Calculated properties

Compound & Space group & Case & Theory & Result & observed \\
\hline
intermetallic Ag4AuIn & Cmmm & - & r²SCAN & maximum ρλ over the transport axes 11.9 ×10⁻¹⁶ Ω m² & - \\
24R-SiC & - & - & HSE & ε_∞ 6.44; refractive index 2.54; birefringence 0.026; normal-incidence reflectivity from ε_∞ 0.189; electronic part of the polarisability (α_el) 3.18 Å³ per formula unit & SiC (24-layer polytype, R3m): size of the birefringence = 0.0369 (doped, at 584 nm, interference fringes in a prism); SiC (phase not stated): electronic permittivity = 6.7 (approximate); SiC (α, wurtzite, P63mc): refractive index = 2.65 (300 K) \\
hafnium tantalum nitride HfTaN & P4/nmm & - & PBEsol + spin-orbit coupling & electrical resistivity at 300 K 24.0 uOhm cm & - \\
LaYCuZn & F-43m & on the lattice of LaYAgZn & PBEsol+SOC & lowest optical phonon frequency at Γ (imaginary shown as negative) 60.50 cm-1 & - \\
calcium cobalt carbide CaCoC & P2_1/c & - & r²SCAN & 46 component of the elastic stiffness tensor in Voigt notation -29.8 GPa & - \\
BiCu3O2(SeO3)2I & Pmmn & - & HSE & calculated monolayer band gap 2.37 eV & - \\
intermetallic Ti6RuZn5 & Cmmm & - & r²SCAN & plasma frequency 1.24 eV; √⟨v_F²⟩ 2.19 ×10⁵ m/s; bulk resistivity × electron mean free path 73.6 ×10⁻¹⁶ Ω m²; smallest principal plasma frequency 1.01 eV; largest principal value of ω_p 1.40 eV; figure of merit ρλ along the optimal transport axis 59.6 ×10⁻¹⁶ Ω m² & - \\
Sn2GePb5 & Cmm2 & - & HSE & electronic density of states near the Fermi level (within about 0.2 eV) 0.146 states/eV per atom & - \\
scandium magnesium silicide ScMgSi & I4/mmm & - & r²SCAN & real relative permittivity (n² − k²) at 633 nm 6.5; imaginary part of the dielectric function at 633 nm 19 & - \\
calcium lanthanum rhodium oxide CaLa2RhO6 & P2_1/c & - & r²SCAN & electron DOS effective mass 11 m_e; N_c at 300 K 9.2e+20 cm^-3; energy separation to the next conduction band of the same spin 0.00 eV; energy of the opposite-spin conduction band minimum above the CBM 2.07 eV; effective mass of a hole (m*_h) 2.5 m_e; valence band DOS mass 1.7 m_e & - \\
RaSiF6 & F-43m & - & AFQMC on the volume (with the RPA's size correction) & V_0 (AFQMC) 16.82 Å3/atom; ΔV/V (AFQMC − DFT) -1.4 %; B_0 (AFQMC) 35 GPa & - \\
gallium aluminum nitride GaAl2N3 & P-3m1 & +1.2% [0001]/[1-100] shear strain & r²SCAN & lowest optical phonon frequency at Γ (imaginary shown as negative) 156.3 cm-1; Tr(κ_L)/3 at 300 K 22.00 W m⁻¹ K⁻¹; basal-plane (⊥ c) lattice thermal conductivity at T = 300 K 23.55 W m⁻¹ K⁻¹; lattice contribution to the c-axis thermal conductivity at 300 K 18.92 W m⁻¹ K⁻¹; average lattice thermal conductivity of the isotopically pure crystal at 300 K 22.15 W m⁻¹ K⁻¹ & - \\